Computed values

Within r2SCAN, rhombohedral CaCs2S2O8 (space group R-3m) is found to have a cell volume per atom of 16.1 Å3/atom. Within r²SCAN+rVV10, Ba3ScP3 (space group Pnma) is found to have a cell volume per atom of 31.5 Å3/atom. Within r2SCAN, tetragonal Cd2K3Cl7 (space group I4/mmm) is found to have a cell volume per atom of 29.0 Å3/atom. orthorhombic TaTi2 (space group Cmcm) was studied in MACE-MPA-0 (machine-learned potential), where its cell volume per atom equals 17.5 Å3/atom. Within HSE06, hexagonal TiCs2Ge3O9 (space group P63/m) is found to have a cell volume per atom of 15.8 Å3/atom. Experimentally, it has a volume of 15.46 Å³/atom (diffraction). Within rev-vdW-DF2, orthorhombic BN (space group Fmm2) (under 1 GPa pressure) is found to have a cell volume per atom of 8.7 Å3/atom. Experiment gives BN (F-43m) at ambient pressure a volume of 5.91 Å³/atom (diffraction). HfZr3Cu2 (space group P4mm) was studied in vdW-DF-cx, where its cell volume per atom equals 18.7 Å3/atom. hexagonal Cr3RbSe3 (space group P63/m) was studied in r2SCAN, where its cell volume per atom equals 24.4 Å3/atom. Within OFR2, W3IrPt2 (space group P4/mmm) is found to have a cell volume per atom of 15.1 Å3/atom. Within r2SCAN, tetragonal SnMgAg2Se4 (space group I-4) is found to have a cell volume per atom of 27.4 Å3/atom. Rb4ScNp3S8 (space group R-3m) was studied in r²SCAN+rVV10, where its cell volume per atom equals 27.5 Å3/atom. PtSn4-type Sn4Ir was studied in r2SCAN, where its cell volume per atom equals 23.2 Å3/atom. Measurements on Sn4Ir (I41/acd) find a volume of 22.66 Å³/atom (diffraction).